Y4Mg3 (space group No. 191) was studied in r2SCAN, where its V/N equals 29.0 Å³/atom.
ScZrCoSi2 (space group No. 12) was studied in r2SCAN, where its V/N equals 15.8 Å³/atom.
CuCo2Sn2 (space group Pmma) was studied in MACE-MPA-0 (machine-learned potential), where its V/N equals 15.4 Å³/atom.
MgV2Ru3 (space group No. 123) was studied in r2SCAN, where its V/N equals 13.9 Å³/atom.
Within r2SCAN+rVV10, Cs6WAs4 (space group No. 186) is found to have a V/N of 41.3 Å³/atom.
CaZrN2 (space group No. 166) (8 GPa) was studied in r2SCAN, where its V/N equals 12.8 Å³/atom.
Within PET-MAD-S 1.6 (machine-learned potential), Cd2Zn2Se3Te (space group P3m1) is found to have a V/N of 27.2 Å³/atom.
Hf3AlN (space group No. 63) was studied in r2SCAN, where its V/N equals 16.6 Å³/atom.
chalcopyrite AgGaS2 (space group I-42d) was studied in B3LYP, where its V/N equals 22.9 Å³/atom. When AgGaS2 (I-42d) is measured, the volume is 21.30 Å³/atom (diffraction).
Within r2SCAN+U, YCoTeO6 (space group No. 163) is found to have a V/N of 11.8 Å³/atom.
Within r2SCAN, Mg2SnSiP4 (space group I-4) is found to have a V/N of 22.8 Å³/atom.
Mn2CoNi2PtAl2 (space group P-4m2) was studied in r2SCAN, where its V/N equals 12.7 Å³/atom.
Within PET-MAD-S 1.6 (machine-learned potential), Pb2CdSn2S5 (space group R-3m) is found to have a V/N of 24.6 Å³/atom.
AlB2-type NbB2 was studied in rev-vdW-DF2, where its V/N equals 9.3 Å³/atom.
OsBi6O12 (space group No. 148) (8 GPa) was studied in MACE-MPA-0 (machine-learned potential), where its V/N equals 14.4 Å³/atom.
Within r2SCAN+rVV10, Zn3SbBr3 (space group No. 6) is found to have a V/N of 29.7 Å³/atom.
La4BiAs2Te (space group No. 2) was studied in PET-OMat-S (machine-learned potential), where its V/N equals 32.5 Å³/atom.
Within r2SCAN, Mo4Si (space group No. 65) is found to have a V/N of 14.9 Å³/atom.
Fe7Ni5 (space group No. 65) was studied in r2SCAN, where its V/N equals 11.4 Å³/atom.
Within r2SCAN, ZrNbN (space group No. 129) is found to have a V/N of 14.5 Å³/atom.
Within r2SCAN+rVV10, Cs3Ce2SnS6 (space group No. 12) is found to have a V/N of 30.6 Å³/atom.
Within MACE-MPA-0 (machine-learned potential), ordered MgS0.25Se0.75 (space group No. 8) is found to have a V/N of 26.2 Å³/atom.
Within r2SCAN, LuAuTe2 (space group No. 166) is found to have a V/N of 35.5 Å³/atom.
Within r2SCAN+rVV10, ZnIn2Cl4 (space group C2/m) is found to have a V/N of 25.2 Å³/atom.